DFT results

BaMgCoF6 (space group C2/c)
functional: r²SCAN+U and HSE06
clamped-ion dielectric permittivity ε(∞): 2.07
lattice contribution to the permittivity ε_latt: 5.15
n: 1.44
optical anisotropy Δn: 0.001
reflectance R (hν < Eg): 0.032
electronic polarizability αe: 8.63 Å³ per formula unit

hexagonal Hf5Sn3 (space group No. 193), Nb_Hf center (8-fold site), substituted fraction x = 1/20
functional: OFR2
remark: doubtful: it includes the strain energy of another functional's geometry
substitution energy E_sub: 0.1 eV

cubic Cd3MnS4 (space group No. 215)
functional: r²SCAN+SOC
magnetocrystalline anisotropy coefficient: 0.022 MJ/m³
magnetocrystalline anisotropy energy: 0.027 meV per magnetic atom

orthorhombic PdNi (space group No. 63), ferromagnetic (100) sheets with alternating magnetization
functional: mBEEF
remark: doubtful: it includes the strain energy of another functional's geometry
total energy minus that of the run with ferromagnetic starting moments: 34.98 meV per Ni atom

tetragonal Pd8SiS (space group No. 81)
functional: DFT (PBEsol)
D_calc: 10.48 g/cm3
E_compound − E_competing phases: 29 meV atom⁻¹
DOS at the Fermi level: 0.54 per eV per atom

monoclinic Ga2AlTe3 (space group No. 12)
functional: r²SCAN+rVV10
remark: without LO-TO splitting
highest Γ-point phonon frequency: 420 1/cm

L10 NiFe, vanadium-for-Ni substitution, V doping level: 6.25%
functional: r²SCAN+rVV10
remark: doubtful
N(E) within ~0.4 eV of EF: 0.646 states/eV per atom
spin polarisation in the vicinity of the Fermi level: -55.80 %
net spin magnetisation per cell: 52.43 μB
max. atomic spin moment ms: 2.922 μB

rhombohedral ThMgAsN (space group No. 166)
functional: r²SCAN shifted to the HSE06 gap
computed optical absorption onset relative to Eg: 0.16 eV
absorption threshold for vertical transitions at α = 10 μm⁻¹: 3.39 eV
linear absorption coefficient (direct transitions, 589 nm): 0.00 per μm
ideal solar cell efficiency η (thickness L = 0.5 μm, direct absorption): 14.1 %

orthorhombic BaGdAgSe3 (space group No. 63)
functional: r²SCAN+rVV10
Vzz(Gd): 4.86 ×10²¹ V/m²
η of the EFG at Gd: 0.11
Gd NQCC (absolute value): 149 MHz
position of the highest-frequency peak in the gadolinium NQR spectrum: 74.7 MHz

rhombohedral Li4SrP2 (space group No. 166)
functional: DFT (r2SCAN)
DOS effective mass md* of the conduction band: 1.3 m0
conduction-band effective DOS at room temperature: 3.6e+19 per cm³
spacing of the two lowest CBs: 1.20 eV
hole effective mass mh*: 0.64 m0
hole density-of-states effective mass: 1.3 m0
VB effective density of states at room temperature: 3.9e+19 per cm³

orthorhombic stannous sulfate (space group No. 62)
functional: r²SCAN+rVV10
1D u_rms(Sn) at 0 K: 0.045 Å
1D u_rms(S) at 0 K: 0.046 Å
1D u_rms(O) at 0 K: 0.068 Å

tetragonal iron monoboride (space group No. 141)
functional: DFT (r2SCAN)
largest local moment: 2.19 μB
magnetic polarization J: 1.52 T
absolute value of the spin polarization at EF: 39 %
energy of the lowest non-ferromagnetic order relative to the ferromagnetic state: 29 meV per magnetic atom
experimental value: FeB (FeB type, Pnma): saturation moment per atom = 0.56 μB (bulk magnetic measurements); FeB (Pnma): ordered moment = 1.1 μB (for Fe, 4 K, magnetisation)

orthorhombic Mg2GaAl2 (space group No. 65)
functional: DFT (r2SCAN)
Vzz(Mg): -0.23 ×10²¹ V/m²
η of the EFG at Mg: 0.87
Mg NQCC (absolute value): 1.10 MHz
position of the highest-frequency peak in the magnesium NQR spectrum: 0.296 MHz
Vzz(Ga): 3.82 ×10²¹ V/m²
η of the EFG at Ga: 0.17

monoclinic C16H16BrNO4 (space group No. 9)
functional: r²SCAN+rVV10
energy above the hull (EAH): 267 meV atom⁻¹
crystal binding energy relative to isolated atoms: 4.89 eV atom⁻¹
D_calc: 1.59 g/cm3

cubic zinc telluride (space group No. 216), Cl_Te–P_Te pair
functional: hybrid DFT (HSE06)
binding energy for (Cl_Te–P_Te) (q = 0) formed from Cl_Te (q = +1) + P_Te (q = -1) (positive means attraction): 0.43 eV

monoclinic LaY7O12 (space group No. 15), Mg_La center
functional: DD-RSH-CAM
transition level ε(+/0) measured from the VBM: 1.94 eV
donor ionization energy (+/0): 4.99 eV
acceptor ionization energy (0/-): 2.04 eV
transition level ε(0/-) measured down from the CBM: 4.88 eV

orthorhombic ordered Mg0.5Zn0.5O (space group No. 31)
functional: hybrid DFT (HSE06)
computed VBM–CBM gap: 3.5 eV
experimental value: Mg0.5Zn0.5O (alloy): band gap = 4.5 eV (film)

triclinic Ca5Ge3O11 (space group No. 2), Ca_Ge center, 2i site at (0.45, 0.43, 0.27), under the growth conditions most favorable for the defect
functional: r²SCAN with HSE06 band edges
remark: further charges may be stable
formation energy (EF = Eg/2): 2.87 eV

amorphous Zn71Ga29 oxide
functional: r²SCAN+rVV10
remark: a learned potential made the glass
material density: 5.377 g/cm3
tensile modulus: 89.814 GPa
average cation coordination number: 4.184
avg. bond length: 1.952 Å
formation energy per atom: -1.694 eV atom⁻¹

tetragonal CaPtGe2Si (space group No. 107)
functional: DFT (r2SCAN)
imaginary part of the interband dielectric function at 0.5 eV: 40
imaginary part of the interband dielectric function at 0.75 eV: 41
imaginary part of the interband dielectric function at 1 eV: 35
imaginary part of the interband dielectric function at 1.25 eV: 30
imaginary part of the interband dielectric function at 1.5 eV: 23
imaginary part of the interband dielectric function at 2 eV: 13

tetragonal Sc2RuAg3 (101) (space group No. 123), ScAg-terminated, with RuAg beneath
functional: DFT (r2SCAN)
direction-averaged surface stress (tensile positive): 2.0 N/m

monoclinic CsLiMoBr6 (space group No. 5)
functional: r²SCAN+U+rVV10
magnetic ordering (Curie) temperature: 7.8 K
molecular-field ordering temperature: 19 K
TCW: 19 K
spin-wave bandwidth: 10 meV

tetragonal Tl2NbSCl5 (space group No. 107)
functional: r²SCAN+rVV10 shifted to the HSE06 gap
RI at 589 nm (polarization ⊥ c): 2.31
refractive index at 589 nm for light polarized along c: 2.49

monoclinic KNa3Zn2Ge2 (space group No. 6)
functional: DFT (r2SCAN)
number of 4p electrons per germanium atom in filled states: 4.0
EF-referenced center of mass of the occupied Ge 4p partial DOS: -1.62 eV

orthorhombic Mo2CrB2 (space group No. 71)
functional: DFT (r2SCAN)
imaginary part of the interband dielectric function at 0.5 eV: 91
imaginary part of the interband dielectric function at 0.75 eV: 57
imaginary part of the interband dielectric function at 1 eV: 51
imaginary part of the interband dielectric function at 1.25 eV: 33
imaginary part of the interband dielectric function at 1.5 eV: 29
imaginary part of the interband dielectric function at 2 eV: 23

orthorhombic Tb2Tl (space group No. 59)
functional: DFT (r2SCAN)
total moment (4f moments not included): 0.90 μB per formula unit
magnetization excluding 4f moments: 0.12 T
spin polarization P at EF (%, excl. 4f moments): 49

cubic LaFeF6 (001) (space group No. 225), slab thickness = 8.5 Å
functional: HSE12
VBM depth below vacuum: 10.4 eV

orthorhombic Mg2AgAl (space group No. 47)
functional: DFT (r2SCAN)
number of 4d electrons per silver atom in filled states: 9.9
EF-referenced center of mass of the occupied Ag 4d partial DOS: -5.56 eV
number of 3p electrons per aluminum atom in filled states: 3.0
EF-referenced center of mass of the occupied Al 3p partial DOS: -3.03 eV

orthorhombic CaAl2Se2S2 (001) (space group No. 66), terminated by a half layer of Ca, with Se beneath
functional: DFT (r2SCAN)
depth of empty surface states below the conduction band minimum: 0.32 eV
direction-averaged surface stress (tensile positive): -0.1 N/m

cubic La2O3 (110)/Au (110) interface
functional: r²SCAN+rVV10
remark: an idealized interface; this method failed its lab check
inverse interface capacitance 1/Ci (ions frozen): 0.2 m²/F
interface contribution to EOT (frozen ions): 0.1 Å

Ti6O (0001)/GaSb (111)B interface, lattice match 2
functional: r²SCAN+rVV10 with HSE06 band edges
remark: this method failed a lab check: a barrier's change between two metals on one substrate
Schottky barrier height for electrons: 0.698 eV
Schottky barrier height for holes: -0.0835 eV

tetragonal Ba2MnSe2F2 (space group No. 115)
functional: DFT (r2SCAN)
number of 2p electrons per fluorine atom in filled states: 5.7
occupied F 2p band centre relative to the VBM: -4.58 eV